Simulation summary

SevenNet-0 (machine-learned potential) gives wolframite-type MnMoO4 (space group P2/c) (remark: not the ground state) a cell volume per atom of 12.0 Å^3/atom. When MnMoO4 (C2/m) is measured, the volume is 14.23 Å³/atom (diffraction).

r2SCAN+U gives monoclinic MgMn₄O₈ (space group Pc) an EFG V_zz (Mg) of -0.92 ×10²¹ V/m², an EFG asymmetry parameter η at the Mg site of 0.11, an absolute value of eQV_zz/h at the magnesium nucleus of 4.44 MHz and a position of the highest-frequency peak in the magnesium NQR spectrum of 1.33 MHz.

r²SCAN gives CaCu2Ga3 (space group P6/mmm) a magnetization M of 0.00 μB/atom.

r2SCAN+rVV10 predicts that hexagonal CaC₁₈ (space group P-62m) has a spectral reflectance R(λ) at 450 nm of 14 %, a spectral reflectance R(λ) at 550 nm of 21 %, a spectral reflectance R(λ) at 633 nm of 37 % and a spectral reflectance R(λ) at 650 nm of 38 %.

HSE06 gives hexagonal KBe₃NiF₉ (space group P-6c2) a largest sphere-integrated Ni moment magnitude of 1.78 Bohr magnetons.

r²SCAN gives Ca2NiRh2 (space group Immm) an absolute value of eQV_zz/h at the nickel nucleus of 14.6 MHz, a position of the highest-frequency peak in the nickel NQR spectrum of 7.79 MHz, an EFG V_zz (Rh) of 3.31 ×10²¹ V/m² and an EFG asymmetry parameter η at the Rh site of 0.33.

r²SCAN predicts that Ag2GaAlS4 (space group I-4) has a powder SHG coefficient of 8.39 pm/V, a max. d_SHG (all polarizations parallel) of 11.5 pm/V and a Miller δ of 0.080 pm/V.

PBEsol predicts that trigonal LaNiO₆Br (space group P312) (remark: not the ground state; doubtful: two programs disagree under PBEsol) has a cell volume per atom of 12.5 Å^3/atom.

r²SCAN predicts that monoclinic Ac₂O(CN₂)₂ (space group C2/c) has an EFG V_zz (Ac) of -28.4 ×10²¹ V/m², an EFG asymmetry parameter η at the Ac site of 0.64, an EFG V_zz (C) of -4.06 ×10²¹ V/m², an EFG asymmetry parameter η at the C site of 0.06, an EFG V_zz (O) of -0.68 ×10²¹ V/m² and an EFG asymmetry parameter η at the O site of 0.68.

r2SCAN+rVV10 predicts that monoclinic AgMgGaSe₃ (space group Cm) has an occupied Se 4p band center relative to the valence band maximum of -3.03 eV.

r²SCAN predicts that orthorhombic SrSn₂O₅ (space group Pbam) has a bulk elastic modulus of 119 GPa.

r²SCAN predicts that Hf4Zn3In (space group Pmmm) has a cell volume per atom of 18.7 Å^3/atom.

r²SCAN gives monoclinic ZnGe₁₄Si₁₇ (space group Pm) an average QTAIM atomic volume of Zn of 18.4 Å3, an average QTAIM atomic volume of Ge of 23.0 Å3 and an average QTAIM atomic volume of Si of 20.1 Å3.

r²SCAN predicts that ZrFe5 (space group F-43m) (at 5 GPa) (remark: without LO-TO splitting) has an ω_max(Γ) of 417 1/cm.

r2SCAN+DMFT at 600 K with a fixed double counting, paramagnetic gives orthorhombic HfCrP (space group Pnma) (double counting: fixed, bands: r2scan, kelvin: 600) a charge gap of the paramagnetic DMFT solution of 0.0 eV, a largest persistent on-site moment along one axis in the paramagnetic DMFT solution of 0.90 Bohr magnetons and a maximum instantaneous local moment along a single axis (DMFT) of 2.14 Bohr magnetons.

r2SCAN+rVV10 gives monoclinic PdVSe₄ (space group Cm) a layer exfoliation energy of 22.8 meV/Å², an exfoliation energy E_exf of 81 meV/atom, an exfoliation energy relative to a lower-energy bulk stacking of 23.2 meV/Å² and a vacuum potential jump across the isolated layer of 0.08 eV.